Within r2SCAN meta-GGA, the Hf-Au-Zn compound HfAuZn [P-62m] is found to have a calculated energy gap of 0.00 eV.
TiMo2TaS8 [P-6m2] was studied in TASK, where its calculated energy gap equals 0.00 eV.
Within DFT (PBEsol), the Au-Ag-Cd compound Au4Ag2Cd3 [C2/m] (-1.6% biaxial strain in the (010) plane) is found to have a calculated energy gap of 0.00 eV.
C10H12N2 [Cc] was studied in r²SCAN+rVV10, where its calculated energy gap equals 2.93 eV.
C8H12N2O3 [P21] was studied in HSE06 hybrid DFT, where its calculated energy gap equals 6.84 eV.
the Ni-Cu-In compound Ni2CuIn [P4/mmm] was studied in DFT (PBEsol), where its calculated energy gap equals 0.00 eV.
the hafnium gallium silicide Hf4Ga3Si5 [Cm] was studied in HSE06 hybrid DFT, where its calculated energy gap equals 0.00 eV.
Within HSE06 hybrid DFT, Ca3ZnP [Pnma] is found to have a calculated energy gap of 0.22 eV.
Mg6 N1 P1 Sb2 [Fm-3m] (on the lattice of Mg6NPBi2) was studied in DD-r²SCANH, where its calculated energy gap equals 1.40 eV.
the magnesium cadmium sulfide Mg3CdS4 [P-43m] was studied in r2SCAN meta-GGA, where its calculated energy gap equals 3.28 eV.
Within HSEsol, the potassium sodium aluminum fluoride KNa11Al4F24 [R3] is found to have a calculated energy gap of 9.08 eV.
Measurements on CaMnGe2O6 (C2/c) find a band gap of 3.44 eV (powder, diffuse reflectance). pyroxene CaMnGe2O6 was studied in HSE06 hybrid DFT, where its calculated energy gap equals 2.91 eV.
Within r²SCAN+rVV10, C35H38O5 [P1] is found to have a calculated energy gap of 4.06 eV.
the Sc-Rh-Zn compound ScRh4Zn3 [R-3m] was studied in r2SCAN meta-GGA, where its calculated energy gap equals 0.00 eV.
Within HSE06 hybrid DFT, C4H6N6O [Cc] is found to have a calculated energy gap of 5.38 eV.
Within r²SCAN+rVV10, C12H14MgN4O10 [P-1] is found to have a calculated energy gap of 3.74 eV.
In the lab, SiO2 (phase not stated) shows a band gap of 9.0 eV (300 K). Within HSEsol, α-cristobalite SiO2 [P41212] is found to have a calculated energy gap of 7.38 eV.
Within SCAN0, Hg3 S2 Se4 Zn3 [P3m1] is found to have a calculated energy gap of 1.44 eV.
FeCo2Pt5 [Pbam] was studied in HSE06 hybrid DFT, where its calculated energy gap equals 0.00 eV.
Experimentally, MgTe (F-43m) has a band gap of 3.6 eV. MgTe [I4/m] was studied in HSE06 hybrid DFT, where its calculated energy gap equals 3.30 eV.
the magnesium mercury cadmium selenide Mg2HgCdSe4 [I-42m] was studied in HSE06 hybrid DFT, where its calculated energy gap equals 1.98 eV.
Ag1 In1 Se1 Te1 [I2_12_12_1] was studied in r²SCAN+D3(BJ), where its calculated energy gap equals 0.44 eV.
the lanthanum yttrium palladium selenide LaYPdSe3 [P2_1/m] was studied in HSE06 hybrid DFT, where its calculated energy gap equals 0.48 eV.
Sc3InS6 [R3] was studied in G0W0 with spin-orbit coupling, where its calculated energy gap equals 2.74 eV.